First-principles data

With G0W0@r2SCAN, with spin-orbit coupling where it matters, averaged at 300 K, over all directions, we obtain for PX-phase TiPbO3 a G₀W₀ mean hole effective mass m_h* of 1.40 m_0.
With r2SCAN+U, we obtain for monoclinic HgNpP2O8 in C2/m, No. 12 an average volume per atom of 16 Å^3/atom.
With EAM (force field), we obtain for tetragonal Al3Cu4W in P4/mmm, No. 123 a VRH shear modulus G of 31.86 GPa, a polycrystalline Young's modulus (Hill) of 87.13 GPa, a C11 of 162.4 GPa, a C12 of 89.21 GPa, a C13 of 103.7 GPa and a C33 of 105.1 GPa.
With r2SCAN+rVV10, we obtain for orthorhombic Al4GaSb5 in Imm2, No. 44 a second-order elastic constant C44 of 41.7 GPa, a second-order elastic constant C55 of 41.8 GPa and a second-order elastic constant C66 of 22.8 GPa.
With r2SCAN meta-GGA, we obtain for trigonal WTiMgO6 in P-31c, No. 163 a valence-band hole effective mass within the ab plane of 5.9 m_0 and a m*_h,∥c of 0.84 m_0.
With r2SCAN+rVV10, we obtain for monoclinic Sr4SbAsBr2 in P2/m, No. 10 a m*_h,b of 0.37 m_0, a hole mass 9° off [101] of 4.0 m_0 and a hole mass 7° off [10−1] of 12 m_0.
Calculations on trigonal Be2KRb3F8 in P-3m1, No. 164 with r2SCAN meta-GGA yield a nearest-neighbour Be–F distance of 1.51 Å, a nearest-neighbour K–F distance of 2.52 Å and a nearest-neighbour Rb–F distance of 2.64 Å.
With r2SCAN shifted to the HSE06 gap, we obtain for orthorhombic ZnRb2O2 in Ibam, No. 72 a RI (long-wavelength limit) of 1.77, a high-frequency dielectric constant of 3.13, a refractive index at 589 nm of 1.81, a birefringence Δn at long wavelengths of 0.051, an optical anisotropy Δn (589 nm) of 0.055 and a reciprocal dispersive power of 26.
Calculations on a V_{Ta}⁰ center (site 2 of 2) in hexagonal NbTaN2 in P-62m, No. 189 (36-atom supercell, elemental reference states) with PET-OMat-S (machine-learned potential) yield an E_f of 2.7 eV.
With r2SCAN+rVV10 shifted to the HSE06 gap, we obtain for monoclinic InMgKCl4 in P2_1/m, No. 11 a refractive index at 589 nm for light polarized along b of 1.80, a refractive index nearly perpendicular to (100) at a wavelength of 589 nm of 1.80 and a refractive index (589 nm, 8° from c) of 1.83.
When MnAs (P63/mmc) is measured, the C11 is 49.8 GPa (single crystal, inverted from compliances measured by Dörfler and Bärner), the C12 is 12.7 GPa (single crystal, inverted from compliances measured by Dörfler and Bärner), the C13 is 14 GPa (single crystal, inverted from compliances measured by Dörfler and Bärner), the C33 is 119 GPa (single crystal, inverted from compliances measured by Dörfler and Bärner) and the C44 is 37 GPa (single crystal, inverted from compliances measured by Dörfler and Bärner). With r2SCAN meta-GGA, we obtain for alpha-MnAs in P6_3/mmc, No. 194 a second-order elastic constant C11 of 126 GPa, a second-order elastic constant C12 of 57.7 GPa, a second-order elastic constant C13 of 38.5 GPa, a second-order elastic constant C33 of 113 GPa and a second-order elastic constant C44 of 59.0 GPa.
With r2SCAN meta-GGA, we obtain for hexagonal InMgCa in P-62m, No. 189 a ħω_p (intraband, unscreened) of 3.41 eV, a minimum principal-axis bare plasma energy ħω_p,min of 1.16 eV, a first (lowest) plasmon energy of 11.09 eV, a localised surface plasmon Q factor (−ε_1/ε_2) for 633 nm light of 0.56, a solar absorptance of an opaque sample of 34 % and a T_vis of a 10 nm film of 25 %.
With r2SCAN+rVV10, we obtain for a cubic AlP(110)/α-SrUO4(11-20) stack a W_sep of 1.62 J m⁻², a minimum atom–atom distance between film and substrate of 1.77 Å and an interface dipole Δ of 2.79 eV.
Calculations on cubic Ca7Sr in Fm-3m, No. 225 with r2SCAN meta-GGA yield a K_0 of 17 GPa.
With r2SCAN meta-GGA, we obtain for monoclinic Zn7Ba6F26 in C2/m, No. 12 an electron effective mass m_n* (density of states) of 0.54 m_0, a conduction band effective density of states N_c at 300 K of 1e+19 cm⁻³, a CB1–CB2 separation of 1.27 eV, a valence-band hole effective mass of 8.1 m_0, a valence-band density-of-states effective mass of 8.5 m_0 and a valence band effective density of states N_v at 300 K of 6.2e+20 cm⁻³.
Calculations on monoclinic Ni2Pd2CoMn in P2/m, No. 10 (under uniaxial strain of -0.75% in the [010] direction) with GGA-PBEsol yield a N(E) within ~0.2 eV of E_F of 1.103 states/eV per atom, a spin polarization around the Fermi energy of -27.52 %, a maximum local spin moment of 3.210 Bohr magnetons, a strain energy E_s of 0.435 meV per atom and a σ_uniaxial (tensile > 0) of -1.539 GPa.
Calculations on ScMg3Au2 in Pmc21 with r2SCAN meta-GGA yield a second-order elastic constant C44 of 16.8 GPa, a second-order elastic constant C55 of 45.0 GPa and a second-order elastic constant C66 of 36.5 GPa.
With r2SCAN meta-GGA, we obtain for Ag2TlBiCl6 in R3 (+1% biaxial strain in the (0001) plane) a lowest q = 0 optical phonon frequency ν_opt (minus sign if imaginary) of 33.78 cm-1, an average high-frequency dielectric constant of 3.947, a long-wavelength index of refraction (isotropic average) of 1.987 and a refractive index difference n_e − n_o of -0.048.
With r2SCAN+D3(BJ), we obtain for TaZrS3Te in P3m1 a C33 of 47.04 GPa, a C44 of 7.80 GPa and a VRH Poisson's ratio of 0.279.
Calculations on SnGe5 in Imm2 (+4.5% biaxial strain in the (010) plane) with HSE06 hybrid DFT yield a strain energy E_s of 43.36 meV per atom and a mean in-plane stress σ_∥ (positive = tensile) of 5.755 GPa.
Calculations on cubic ZnBiBa2O6 in Fm-3m, No. 225 with r2SCAN meta-GGA yield a CIE 1976 lightness of 37, a redness (a*) of 0.00, a b* value of -7 and a C* (CIELAB color) of 7.
With r2SCAN meta-GGA, we obtain for Y2MgAu4In in P4/mmm an imaginary part of the dielectric constant due to interband transitions at 0.5 eV of 91, an imaginary part of the dielectric constant due to interband transitions at 0.75 eV of 49, an imaginary part of the dielectric constant due to interband transitions at 1 eV of 30, an imaginary part of the dielectric constant due to interband transitions at 1.25 eV of 22, an imaginary part of the dielectric constant due to interband transitions at 1.5 eV of 17 and an imaginary part of the dielectric constant due to interband transitions at 2 eV of 9.3.
With r2SCAN meta-GGA, we obtain for Y2Zn3In in Fmmm a dip position in the reflection spectrum of 470 nm and a reflectance R(λ_dip) of 34 %.
Calculations on monoclinic GaY6Se2S3 in C2/m, No. 12 with r2SCAN meta-GGA yield an imaginary part of the dielectric constant due to interband transitions at 0.5 eV of 31, an imaginary part of the dielectric constant due to interband transitions at 0.75 eV of 11, an imaginary part of the dielectric constant due to interband transitions at 1 eV of 7.1, an imaginary part of the dielectric constant due to interband transitions at 1.25 eV of 8.1, an imaginary part of the dielectric constant due to interband transitions at 1.5 eV of 9.9 and an imaginary part of the dielectric constant due to interband transitions at 2 eV of 7.5.